Calculated properties

Formula  Space group  System  Theory  Remark  Theoretical E_gap [eV]  measured
CuAu-ordered Ga2PAs  P-4m2  -  GW (G₀W₀@PBE)  -  1.66  Ga2PAs (alloy, F-43m): band gap = 2.0 eV (300 K)
Tl₂C₁₅F₂  P1  -  DFT-HSE06  -  0.17  -
KTlCl₂  I4/mmm  -  DD-r2SCANH with spin-orbit coupling  -  4.72  -
Ba2PdCl2  P-3m1  -  DFT-PBE  -  1.57  -
PtO₂  Pnma  -  DFT-r2SCAN  -  1.53  PtO2 (P-3m1): band gap = 1.8 eV (nanostructure, quoted from Jin et al.)
Ho₅In₃  Pbam  -  DFT-r2SCAN  4f levels left out  0.00  -
CaBeSiO₄  I4̄  -  DFT-HSE06  -  7.37  -
CaSO₄·2H₂O gypsum  -  -  DFT-r2SCAN  -  6.23  -
La3SnN  Pm-3m  -  r2SCAN+rVV10  -  0.00  -
MgCoGa2  Pnma  -  DFT-r2SCAN  -  0.00  -
WTe₂  -  2D form, bilayer, parallel stacking, Te over Te  HSE06@PBE  -  1.45  -
AlB2-type TaB₂  -  -  PBEsol+SOC  -  0.00  band gap = 0 eV (metallic, no gap)
zinc-blende BeS  F-43m  at 9 GPa  DFT (LDA)  -  2.72  BeS (F-43m) at ambient pressure: band gap = 5.5 eV
YGaN₂  P4̄m2  biaxially strained by -2% in the (001) plane  DFT (LDA)  -  0.45  -
Os₃B₄  P6₃/mmc  -  DFT-r2SCAN  -  0.00  -
tetragonal perovskite SrTaO₂N  -  -  DFT-HSE06  -  2.03  band gap = 2.1 eV
BeSiF₆  R3̄  -  DFT-HSE06  -  11.27  -
Al₂PAs  Cm  (0 1 0) surface, 4.0 Å thick  HSE06+D4  -  2.81  -
C15 ZrMo2  Fd-3m  at 5 GPa  DFT-PBEsol  -  0.00  ZrMo2 (Laves, Fd-3m) at ambient pressure: band gap = 0 eV (a metal, no gap)
SnCN₂  R3̄m  -  DFT-PBEsol  -  0.37  -
NdTaO₄  P2₁/c  -  DFT-r2SCAN  4f levels left out  4.14  -
RhO2H  P213  -  r2SCAN+D4  -  1.05  -
Tl2Zn3Se4  C222  -  DFT-HSE06  -  1.86  -
LaAgOS  P4/nmm  -  DFT-HSE06  -  2.41  -